Computed values

Calculations on SnS2 (space group Pna21) with PBEsol yield a lowest ω_opt(Γ) (< 0 if imaginary) of 40.52 1/cm, a relative permittivity ε_r (electronic contribution, averaged over directions) of 6.106 and a static refractive index n(0) averaged over directions of 2.471. In experiments on SnS2 (P-3m1), the electronic permittivity is 5.7 (along c, infrared reflectivity) and the refractive index is 2.16 (at 589 nm, least principal value).

Calculations on ScHfRh₂ intermetallic (space group P4/mmm) with r2SCAN yield an optical dielectric constant (real part, 633 nm) of -2.5 and an imaginary relative permittivity (2nk) at 633 nm of 9.9.

Calculations on C₁₅H₂₀N₂O₃ (space group Cc) with r²SCAN+rVV10 yield a Bader partial charge averaged over C sites of 0.24 e, a Bader partial charge averaged over H sites of 0.14 e, a Bader partial charge averaged over O sites of -1.29 e and a Bader partial charge averaged over N sites of -1.34 e.

With r2SCAN, we obtain for the barium thorium iridium oxide Ba₂ThIrO₆ (space group Fm3̄m) a site-resolved magnetic moment (Ir) of 0.48 μB and a site-resolved magnetic moment (O) of 0.05 μB.

Calculations on Ba₂Sr₃Pd intermetallic (space group C2/m) with HISS yield a density of electronic states g(E) within roughly 0.4 eV on either side of the Fermi level of 0.841 states/eV per atom.

Calculations on Ti₃ZrCa₄Si₄O₂₀ (space group P1̄) with r2SCAN yield an ε_∞ of 3.91, an ionic contribution to the dielectric constant of 23.2, a real part of the refractive index of 1.98, a Δn of 0.173, a below-gap reflectance of 0.108 and an electronic polarizability α_e of 44.4 Å³ per formula unit.

With r²SCAN+rVV10, we obtain for gold (111) deposited on Ag₂BaGeS₄ (100), lattice match 2 a d_min (film–substrate) of 2.42 Å and an interface dipole barrier of 0.0380 eV.

Calculations on CaGa₃Al intermetallic (space group I4mm) with r²SCAN+D4 yield an atomic volume of 20 Å³/atom.

Calculations on C₉H₁₄Br₄ (space group P1̄) with r²SCAN+rVV10 shifted to the HSE06 gap yield a n_b(589 nm) of 1.73, a n(589 nm) at 5° from c of 1.80 and a refractive index n for 589 nm light polarised nearly normal to the b–c plane of 1.85.

With r²SCAN + spin-orbit coupling, we obtain for Sc₂Co₃ intermetallic (space group Immm) a Sc orbital magnetic moment (spin quantization axis along b) of -0.001 μB.

Calculations on V₂Au₂MgBaO₈ (space group P3̄) with PET-OMAD-S (machine-learned potential) yield a lowest ω_opt(Γ) (< 0 if imaginary) of -63.81 1/cm.

With PET-OMAD-S (machine-learned potential), we obtain for MgPtRhIn intermetallic (space group F4̄3m) a lowest ω_opt(Γ) (< 0 if imaginary) of 122.9 1/cm.

With PBEsol, we obtain for HfPd₂In intermetallic (space group P4/mmm) ((001) plane strained biaxially by -0.8%) a lowest ω_opt(Γ) (< 0 if imaginary) of 89.30 1/cm.

With PBEsol+D3(BJ)-ATM, we obtain for tetradymite-type Sb₂SeTe₂ a lowest ω_opt(Γ) (< 0 if imaginary) of 53.05 1/cm.

With r²SCAN+rVV10 with HSE06 band edges, we obtain for titanium dioxide (100) [P4₂/mnm] deposited on calcium telluride (100) a valence-band offset (film minus the substrate) of -2.95 eV and a conduction-band offset (film minus the substrate) of -1.59 eV.

Calculations on KPH (space group P1) (-1.5% uniaxial strain parallel to [100]) with CAM-B3LYP yield a calculated E_g^dir of 5.524 eV.

With r2SCAN, we obtain for Pd₁₂Au₆In intermetallic (space group R3̄) a formation energy of -0.2 eV atom⁻¹.

With r2SCAN, we obtain for RhIr₂Zn₈ intermetallic (space group Immm) a worst-axis resistivity scaling figure of merit ρ_0 × λ of 37.7 ×10⁻¹⁶ Ω m².

Calculations on Sc5InSi2 (space group I4/mcm) with r2SCAN yield a Bader partial charge averaged over Sc sites of 1.36 e, a Bader partial charge averaged over In sites of -2.55 e and a Bader partial charge averaged over Si sites of -2.12 e.

Calculations on YTe2 (space group P4/nmm) with r²SCAN+rVV10 yield a magnetization M of 0.0 Bohr magnetons per atom.

Calculations on tantalum (110) deposited on copper cadmium germanium selenide (001) with r²SCAN+rVV10 yield a d_min (film–substrate) of 2.55 Å and an interface dipole barrier of 0.389 eV.

Calculations on V₂ZnMgBaO₈ (space group Iba2) with r2SCAN yield a magnitude of the Mg quadrupole coupling constant of 4.14 MHz, a highest nuclear quadrupole resonance frequency of magnesium of 1.18 MHz, an electric field gradient V_zz at Zn of -2.43 ×10²¹ V/m², a η_Q(Zn) of 0.50, a magnitude of the Zn quadrupole coupling constant of 7.18 MHz and a highest nuclear quadrupole resonance frequency of zinc of 2.06 MHz.

With HSE06, we obtain for the barium lanthanum manganese oxide BaLaMnO₄ (space group Pnma) a calculated direct band gap of 3.43 eV.

Calculations on P vacancy in Cd2Sn2AsP3 (space group C2) (site 4c at 0.25 0.26 0.74, in the growth that favours it most) with r²SCAN+rVV10 with HSE06 band edges (remark: further charges may be stable) yield a ΔE_f(q = 0) with the Fermi energy at the VBM of 1.38 eV, a ΔE_f(q = -1) with the Fermi energy at the VBM of 2.11 eV and a ΔE_f(q = -2) with the Fermi energy at the VBM of 3.64 eV.

Calculations on C₃₈H₃₆ (space group P1̄) with r²SCAN+rVV10 yield a hole mass 19° off the a-axis of 2.6 m_e, a hole effective mass at 20° from the normal to the ac plane of 6.0 m_e and an out-of-plane hole effective mass (⊥ ab) of 8.9 m_e.

With HSE06, we obtain for the (110) face of TiPdNiSn intermetallic (space group F4̄3m) (11.0 Å thick layer) a density of electronic states g(E) within roughly 0.2 eV on either side of the Fermi level of 0.518 states/eV per atom.

With r2SCAN, we obtain for TiBaNaSbO₆ (space group P4/nmm) a bulk modulus B of 148 GPa.

Calculations on BaPd(IO3)4 (space group P1) (on the r2SCAN structure) with G0W0 from HSE06 yield a calculated bandgap of 4.9 eV. As measured, BaPd(IO3)4 (P1) has a band gap of 1.97 eV (UV-vis diffuse reflectance).

Calculations on MnCu₃ intermetallic (space group Pm3̄m) with PBEsol yield an intrinsic resistivity at 300 K of 15 μΩ-cm.

Calculations on VMoN2 (space group P312) with HSE06 yield a formation energy of -0.8 eV atom⁻¹.

With r2SCAN, we obtain for K₂CuC₂O₆(100) surface (space group Fdd2) (O-terminated, with KCO, O and Cu beneath) a vertical relaxation of surface oxygen (negative towards the centre of the slab) of 0.00 Å.

With r2SCAN, we obtain for Ru5AuGa6 (space group Immm) a nearest-neighbour Ru–Ga distance of 2.54 Å and a nearest-neighbour Au–Ga distance of 2.70 Å.